Calculated properties

r2SCAN + SOC gives holes in P4ON6 (space group Pnnm) a thermopower S with 1e+18 carriers/cm³ at 900 K of 855 μV/K, a thermopower S with 1e+19 carriers/cm³ at 900 K of 657 μV/K, a thermopower S with 1e+20 carriers/cm³ at 900 K of 458 μV/K and a thermopower S with 1e+21 carriers/cm³ at 900 K of 260 μV/K.

r2SCAN gives the (111) surface plane of NbYB4 (space group Pmmm) a surface formation energy of 2.30 J/m².

r2SCAN predicts that the (10-1) surface of Ga4NbO8 (space group C2/m) (ending in O over Ga, O and Ga, from the bulk band edges) has a conduction band minimum below the vacuum level of 3.97 eV.

rev-vdW-DF2 gives tungsten violet oxide (W18O49) (space group P2/m) an enthalpy of formation of -2.27 eV/atom. In experiments on it, the formation enthalpy is -13800 kJ/mol (monoclinic).

r2SCAN+U predicts that MnHfO3 (space group R-3) has a spacing between the uppermost valence band and the next one of like spin of 0.08 eV.

r2SCAN+U+rVV10 predicts that CoSb2O3Br2 (space group P-1) has a nearest-neighbour Co–O distance of 2.00 angstrom, a nearest-neighbour Sb–O distance of 2.01 angstrom, a nearest-neighbour Co–Br distance of 2.53 angstrom and a nearest-neighbour Sb–Br distance of 2.81 angstrom.

r2SCAN shifted to the HSE06 gap predicts that Ag4P2S7 (space group C2/c) has an absorption threshold for vertical transitions at α = 1 μm⁻¹ of 3.32 eV, a calculated absorption onset relative to the band gap of 0.42 eV, an absorption threshold for vertical transitions at α = 10 μm⁻¹ of 3.67 eV, a direct optical absorption coefficient α at λ = 589 nm of 0.00 per μm and an ideal solar cell efficiency η (thickness L = 0.5 μm, direct absorption) of 2.4 %.

r2SCAN gives AlNi3MnLa (space group P-6m2) a CIE L* of 78, a CIELAB red-green coordinate a* of 2, a CIELAB b* of 2 and a chroma (C*ab) of 3.

r2SCAN predicts that Ba(ClO3)2 (space group Fdd2) has a distance to the convex hull of 131 meV/atom, a cohesive energy (E_coh) of 3.28 eV/atom and a mass density of 3.31 g/cm3.

HSE06 gives NpPaBa2O6 (space group Fm-3m) a calculated direct gap Eg^dir of 0.77 eV.

r2SCAN gives tungsten dinitride (WN2) (space group Fd-3m) a distance to the convex hull of 166 meV/atom, a cohesive energy (E_coh) of 6.15 eV/atom, a mass density of 4.58 g/cm3 and a formation energy per atom including spin-orbit coupling of -0.283 eV/atom. In experiments on WN2 (hexagonal), the density is 7700 kg/m³.

HSE06 gives CH8AsN3O4 (space group P2_1/c) a calculated direct gap Eg^dir of 5.76 eV and a calculated fundamental gap including spin–orbit effects of 5.74 eV.

r2SCAN + SOC predicts that zinc-blende GeSi (space group F-43m) (remark: The undoped crystal's own electrons and holes change the coefficient by 10 μV/K or more up to 10¹⁹ per cm³ at 900 K, and the second set's often at heavier doping and lower temperature too. Those values hang on the gap, and on giving electrons and holes the same relaxation time. r2SCAN usually makes a gap too narrow. HSE06 gives these bands a gap of 1.04 eV) has a Seebeck coefficient at zero doping and T = 600 K of -34 μV/K and a Seebeck coefficient at zero doping and T = 900 K of -16 μV/K.

r2SCAN gives Hf2Fe7 (space group C2/m) a G-modulus of 72 GPa.

LDA predicts that powellite (calcium molybdate) has a calculated energy gap of 3.14 eV. Experiment gives it a band gap of 3.87 eV (powder, optical band gap).

PBEsol gives SnCdTe2 (space group P4/mmm) (using the PbSnTe2 cell parameters) a density of states N(E) averaged over approximately EF ± 0.2 eV of 0.255 states/eV per atom and a Fermi-surface average of vF of 5.913 10⁵ m/s.